Simulation summary

crystal & symmetry & system & measured & theory & remark & result \\
\hline
La3Co2Zn9 intermetallic & Immm & - & - & DFT (r2SCAN) & - & convex hull distance ΔE_hull 92 meV atom⁻¹; cohesive energy per atom 2.70 eV atom⁻¹; density of states at the Fermi level 0.64 per eV per atom; γ_bare 21.1 mJ/(mol K²); ρ 7.11 g cm⁻³ \\
SrMgAl intermetallic & C2/m & - & - & DFT (r2SCAN) & - & convex hull distance ΔE_hull 39 meV atom⁻¹; cohesive energy per atom 2.53 eV atom⁻¹; density of states at the Fermi level 0.61 per eV per atom; γ_bare 4.32 mJ/(mol K²); ρ 2.65 g cm⁻³ \\
ZrRhGa intermetallic & P-62m & (10-10) face, film 6.2 angstroms in thickness & - & PBEsol+DMFT & - & Sommerfeld coefficient γ 9.186 mJ/(mol K²) \\
SrAg2ZnAl intermetallic & Imm2 & - & - & DFT (r2SCAN) & - & convex hull distance ΔE_hull 72 meV atom⁻¹; cohesive energy per atom 2.73 eV atom⁻¹; density of states at the Fermi level 0.38 per eV per atom; γ_bare 4.45 mJ/(mol K²); ρ 5.99 g cm⁻³ \\
lanthanum gold zinc germanide (La2AuZn3Ge4) & P-4m2 & - & - & DFT (r2SCAN) & - & convex hull distance ΔE_hull 24 meV atom⁻¹; cohesive energy per atom 3.68 eV atom⁻¹; density of states at the Fermi level 0.19 per eV per atom; γ_bare 4.4 mJ/(mol K²); ρ 7.96 g cm⁻³; E_form (SOC) -0.564 eV atom⁻¹ \\
Ni2RhGe & P4/mmm & - & - & DFT (r2SCAN) & - & convex hull distance ΔE_hull 65 meV atom⁻¹; cohesive energy per atom 4.91 eV atom⁻¹; density of states at the Fermi level 0.51 per eV per atom; γ_bare 4.80 mJ/(mol K²); ρ 10.04 g cm⁻³ \\
Rb2CdCl2F2 & I4/mmm & - & - & r²SCAN+rVV10 & - & heat capacity Cv at 50 K 67.9 J/(mol K); heat capacity Cv at 100 K 122.5 J/(mol K); heat capacity Cv at 200 K 156.8 J/(mol K); heat capacity Cv at 298 K 165.9 J/(mol K); heat capacity Cv at 600 K 172.2 J/(mol K); heat capacity Cv at 1000 K 173.6 J/(mol K) \\
copper iron chromium selenide (CuFeCrSe4) & P4_122 & - & - & DFT (r2SCAN) & - & convex hull distance ΔE_hull 41 meV atom⁻¹; cohesive energy per atom 3.66 eV atom⁻¹; density of states at the Fermi level 0.21 per eV per atom; γ_bare 3.50 mJ/(mol K²); ρ 5.94 g cm⁻³ \\
strontium rhodium gallium silicide (SrRh2GaSi) & P4/nmm & - & - & DFT (r2SCAN) & - & convex hull distance ΔE_hull 13 meV atom⁻¹; cohesive energy per atom 4.90 eV atom⁻¹; density of states at the Fermi level 0.39 per eV per atom; γ_bare 4.55 mJ/(mol K²); ρ 7.20 g cm⁻³ \\
anti-CdI2-type Ti2O & - & -3% axial strain in the [1-100] direction & - & PBEsol+DMFT & - & Sommerfeld coefficient γ 3.255 mJ/(mol K²) \\
U3Fe2Si7 & Cmmm & - & density 8.6 g/cm³ (X-ray density, X-ray diffraction) & DFT (r2SCAN) & - & convex hull distance ΔE_hull 0.0 meV atom⁻¹; cohesive energy per atom 5.30 eV atom⁻¹; density of states at the Fermi level 0.40 per eV per atom; γ_bare 11.4 mJ/(mol K²); ρ 8.60 g cm⁻³; E_form (SOC) -0.441 eV atom⁻¹ \\
V3Ge5 & Pnna & - & - & DFT (r2SCAN) & - & convex hull distance ΔE_hull 128 meV atom⁻¹; cohesive energy per atom 4.30 eV atom⁻¹; density of states at the Fermi level 0.41 per eV per atom; γ_bare 7.68 mJ/(mol K²); ρ 6.88 g cm⁻³ \\
SiO2–BaO glass (66 mol% SiO2, 34 mol% BaO) & - & - & - & r²SCAN+rVV10 & a learned potential made the glass & vibrational entropy S_vib at room temperature 2.31 k_B per atom; zero-point energy 87.4 meV atom⁻¹ \\
Sc2HfRh4Zn intermetallic & R-3m & - & - & DFT (r2SCAN) & - & convex hull distance ΔE_hull 21 meV atom⁻¹; cohesive energy per atom 5.67 eV atom⁻¹; density of states at the Fermi level 0.23 per eV per atom; γ_bare 4.32 mJ/(mol K²); ρ 9.78 g cm⁻³; E_form (SOC) -0.966 eV atom⁻¹ \\
Y2Co2Ga & Cmmm & - & - & PBEsol+DMFT & - & Sommerfeld coefficient γ 18.125 mJ/(mol K²) \\
SrGa2Al4 & Cmmm & - & - & DFT (r2SCAN) & - & convex hull distance ΔE_hull 69 meV atom⁻¹; cohesive energy per atom 3.36 eV atom⁻¹; density of states at the Fermi level 0.39 per eV per atom; γ_bare 6.44 mJ/(mol K²); ρ 4.02 g cm⁻³ \\
NaTiO(AsO4) & P21/c & - & - & DFT (r2SCAN) & - & heat capacity Cv at 50 K 21.6 J/(mol K); heat capacity Cv at 100 K 62.4 J/(mol K); heat capacity Cv at 200 K 117.6 J/(mol K); heat capacity Cv at 298 K 147.2 J/(mol K); heat capacity Cv at 600 K 181.6 J/(mol K); heat capacity Cv at 1000 K 192.8 J/(mol K) \\
barium silver telluride (BaAg2Te2) & I4/mmm & - & - & PET-OMAD-S (machine-learned potential) & - & lowest Γ-point phonon frequency excluding acoustic modes (imaginary reported as negative) 54.24 cm-1; coefficient of linear expansion at room temperature averaged over the three principal axes 30.55 ppm/K; linear thermal expansivity normal to the c-axis at room temperature 41.98 ppm/K; linear expansion coefficient α∥c at room temperature 7.701 ppm/K; macroscopic Grüneisen parameter at room temperature 2.779; isobaric heat capacity at room temperature 132.35 J/(mol K) \\
Sr2Co3Ag4 intermetallic & Fmmm & - & - & PBEsol+DMFT & not the ground state & Sommerfeld coefficient γ 219.24 mJ/(mol K²) \\
ErFe2B2 & I4/mmm & - & - & PBEsol+DMFT & - & Sommerfeld coefficient γ 22.170 mJ/(mol K²) \\
B0.6Si0.4O1.34N0.24 glass & - & - & - & r²SCAN+rVV10 & a learned potential made the glass & vibrational entropy S_vib at room temperature 1.55 k_B per atom; zero-point energy 121 meV atom⁻¹ \\
1T-NbTe2 & P-3m1 & - & NbTe2 (C2/m): Sommerfeld coefficient 3 mJ/(mol K²); NbTe2 (hexagonal): density 7.6 g/cm³ (298 K) & r²SCAN+rVV10 & - & convex hull distance ΔE_hull 33 meV atom⁻¹; cohesive energy per atom 4.44 eV atom⁻¹; density of states at the Fermi level 0.57 per eV per atom; γ_bare 4.05 mJ/(mol K²); ρ 7.09 g cm⁻³; E_form (SOC) -0.509 eV atom⁻¹ \\
Sc3NiZn2 intermetallic & P2/m & - & - & PBEsol+DMFT & - & Sommerfeld coefficient γ 10.554 mJ/(mol K²) \\
Hf3Zr3GeSb2 & P-62m & - & - & DFT (r2SCAN) & - & convex hull distance ΔE_hull 96 meV atom⁻¹; cohesive energy per atom 5.67 eV atom⁻¹; density of states at the Fermi level 0.33 per eV per atom; γ_bare 7.02 mJ/(mol K²); ρ 9.66 g cm⁻³; E_form (SOC) -0.651 eV atom⁻¹ \\
Sn4SbSe7 & Cm & - & - & r²SCAN+rVV10 & - & convex hull distance ΔE_hull 39 meV atom⁻¹; cohesive energy per atom 3.35 eV atom⁻¹; density of states at the Fermi level 0.29 per eV per atom; γ_bare 8.3 mJ/(mol K²); ρ 5.90 g cm⁻³; E_form (SOC) -0.379 eV atom⁻¹ \\
cubic perovskite SrMoO3 & - & - & SrMoO3 (Imma): Sommerfeld coefficient 7.9 mJ/(mol K²) (roughly, from the heat capacity, on single crystals) & PBEsol+DMFT & - & Sommerfeld coefficient γ 7.545 mJ/(mol K²) \\
Pr2Mn2O3Se2 & I4/mmm & - & - & DFT (r2SCAN) & - & phonon entropy at 50 K 33.3 J/(mol K); phonon entropy at 100 K 98.1 J/(mol K); phonon entropy at 200 K 203.4 J/(mol K); phonon entropy at 298 K 279.0 J/(mol K); phonon entropy at 600 K 425.7 J/(mol K); phonon entropy at 1000 K 537.3 J/(mol K) \\
RhMg intermetallic & R-3m & - & - & DFT (r2SCAN) & - & coefficient of linear expansion at room temperature averaged over the three principal axes 11.58 ppm/K; macroscopic Grüneisen parameter at room temperature 1.734; isobaric heat capacity at room temperature 47.00 J/(mol K); entropy at 298.15 K 59.44 J/(mol K) \\
Rh3Cu intermetallic & P4/mmm & - & - & DFT (r2SCAN) & - & lowest Γ-point phonon frequency excluding acoustic modes (imaginary reported as negative) 129.8 cm-1; coefficient of linear expansion at room temperature averaged over the three principal axes 9.191 ppm/K; macroscopic Grüneisen parameter at room temperature 2.179; isobaric heat capacity at room temperature 98.60 J/(mol K); entropy at 298.15 K 127.20 J/(mol K) \\
zirconium aluminum carbide (Zr3Al4C6) & R-3m & - & - & DFT (r2SCAN) & - & mass-specific heat capacity at room temperature 0.515 J/(g K); electronic contribution to the heat capacity 1 J/(mol K) \\
B2CS & I-42d & - & - & PET-OMAD-S (machine-learned potential) & - & entropy at 298.15 K 28.352 J/(mol K) \\
Y2Zn12Al5 intermetallic & R-3m & - & - & DFT (r2SCAN) & - & convex hull distance ΔE_hull 49 meV atom⁻¹; cohesive energy per atom 2.53 eV atom⁻¹; density of states at the Fermi level 0.33 per eV per atom; γ_bare 14.8 mJ/(mol K²); ρ 5.96 g cm⁻³ \\